Calculated properties

## lead magnesium iodide PbMgI4 (space group P2/m, no. 10)
a hybrid's calculation of manganese's light (HSE06 ΔSCF on r2SCAN+U's structure, scaled to measurement) results
luminescence energy of divalent manganese: 1.86 eV

## AgZn2InS4 (space group I-42m)
a hybrid's calculation of manganese's light (HSE06 ΔSCF on r2SCAN+U's structure, scaled to measurement) results
luminescence energy of divalent manganese: 2.047 eV

## Li2CaZrF8 (space group I-4), ion: Mn2+
a hybrid's calculation of manganese's light (HSE06 ΔSCF on r2SCAN+U's structure, scaled to measurement) results
luminescence energy of divalent manganese: 2.54 eV

## calcium zinc zirconium fluoride CaZnZrF8 (space group I-4, no. 82), ion: Mn2+, site: Ca
a hybrid's calculation of manganese's light (HSE06 ΔSCF on r2SCAN+U's structure, scaled to measurement) results
luminescence energy of divalent manganese: 2.56 eV

## MgAl2S4 (space group P-3m1)
a hybrid's calculation of manganese's light (HSE06 ΔSCF on r2SCAN+U's structure, scaled to measurement) results
luminescence energy of divalent manganese: 1.516 eV

## MgKBO3 (space group P2_13, no. 198)
a hybrid's calculation of manganese's light (HSE06 ΔSCF on r2SCAN+U's structure, scaled to measurement) results
luminescence energy of divalent manganese: 1.96 eV

## calcium yttrium oxide CaY2O4 (space group Fd-3m, no. 227)
a hybrid's calculation of manganese's light (HSE06 ΔSCF on r2SCAN+U's structure, scaled to measurement) results
luminescence energy of divalent manganese: 2.54 eV

## ZnGeO3 ilmenite
a hybrid's calculation of manganese's light (HSE06 ΔSCF on r2SCAN+U's structure, scaled to measurement) results
luminescence energy of divalent manganese: 1.919 eV

## Mg6Se5S (space group C2/m, no. 12)
a hybrid's calculation of manganese's light (HSE06 ΔSCF on r2SCAN+U's structure, scaled to measurement) results
luminescence energy of divalent manganese: 1.899 eV